CsCl-type cobalt aluminide ((001) biaxial strain, ε = -0.8%) was studied in DFT-r2SCAN, where its calculated electronic band gap equals 0.00 eV. Experimentally, unstrained CoAl (Pm-3m) has a band gap of 0 eV (metallic, no gap). LiCo2Ge in No. 225 was studied in DFT-PBEsol, where its volume per atom equals 10.5 Å³ per atom. As measured, it has a volume of 11.41 Å³/atom (diffraction). Within VASP (PBEsol), GaAs (dopant: Mg, doping density: 10^20.1/cm³, growth: 550 °C at anion share 0.42) (remark: in holes, at the solubility limit) is found to have a log10 doping limit (cm⁻³) of 18.80. Within DFT-PBEsol, lithium fluoride in No. 225 is found to have a lattice parameter a of 4.006 Å, a theoretical density of 2.679 g/cm^3, a mean nearest-neighbour distance of 2.003 Å, a shortest center-to-vertex distance in the Li coordination polyhedron of 2.003 Å and a longest Li bond length in the first coordination shell of 2.003 Å. In experiments on it, a = 4.03 Å (298 K, x-ray diffraction) and the density is 2.64 g/cm³ (NaCl type). Within DFT-HSE06, sulvanite-type copper tantalum selenide is found to have a calculated electronic band gap of 2.43 eV. As measured, it has a band gap of 2.35 eV. Ni3P4S2 in P21/c was studied in DFT-r2SCAN, where its volume per atom equals 15.8 Å³ per atom. Na3CdSbTe in No. 26 (temperature: 300) was studied in Boltzmann equation in PET-MAD, on a structure that the potential relaxed and DFT didn't, where its directionally averaged lattice contribution to the thermal conductivity at room temperature (MLFF + BTE) equals 0.58 W/mK, its largest principal value of the lattice thermal conductivity tensor at room temperature (machine learning interatomic potential, phonon BTE) equals 0.71 W/mK, its lattice contribution to the thermal conductivity at room temperature, minimized over direction (Boltzmann equation, ML interatomic potential) equals 0.50 W/mK, its MLIP-based Boltzmann-transport lattice thermal conductivity anisotropy (highest/lowest direction) at room temperature equals 1.42, its average isotopically pure lattice thermal conductivity at room temperature (BTE, machine-learning potential) equals 0.58 W/mK and its MLIP-BTE average phonon linewidth normalized by frequency at room temperature equals 5.4 %. rocksalt strontium sulfide (uniaxial [001] strain of +1%, laterally clamped) was studied in HSE06@PBE, where its calculated smallest valence-to-conduction band gap at the same k-point equals 3.997 eV. Experimentally, unstrained SrS (NaCl structure, Fm-3m) has a smallest direct gap of 4.83 eV (2 K, at X). Within DFT-r2SCAN, USbAs in No. 129 is found to have a theoretical density of 9.68 g/cm^3, an energy relative to competing phases of 23 meV per atom, an energy of cohesion of 4.40 eV/atom and a N(EF) of 0.29 per eV per atom. When it is measured, the density is 9.9 g/cm³ (Cu2Sb type, X-ray density, X-ray diffraction). HgHf(BO3)2 in No. 148 was studied in DFT-HSE06, where its calculated electronic band gap equals 4.02 eV. molybdenum disilicide in No. 180 (using the CrSi2 cell parameters) was studied in DFT-PBEsol, where its wavenumber of the lowest-lying optical phonon at the Brillouin zone centre (negative if imaginary) equals 203.6 cm-1. Cd2ZnGe in F-43m was studied in PET-OMat-S (machine-learned potential), where its volume per atom equals 20.6 Å³ per atom. KRhO2 in No. 166 was studied in DFT-PBEsol, where its c33 equals 181.4 GPa, its c44 equals 60.71 GPa, its VRH Poisson's ratio equals 0.262, its longitudinal wave speed cL in a polycrystal equals 6.231 km s⁻¹, its polycrystalline shear wave velocity equals 3.536 km s⁻¹ and its elastic-constant Debye temperature TD equals 506.5 K. Within DFT-PBEsol, indium(I) iodide in No. 63 is found to have a volume per atom of 34.7 Å³ per atom. Experimentally, it has a volume of 37.35 Å³/atom (diffraction). Within PET-OMAD-S (machine-learned potential), Nb2CSi in R-3m is found to have a volume per atom of 13.9 Å³ per atom. Within DFT-r2SCAN, Sr2AlRhO6 in No. 225 is found to have a maximum local moment m_max of 0.74 μB, a μ0M of 0.00 T, a Fermi-level spin polarization magnitude of 0.0 % and an energy gain of the FM state over the most stable alternative spin configuration of -12 meV per magnetic atom.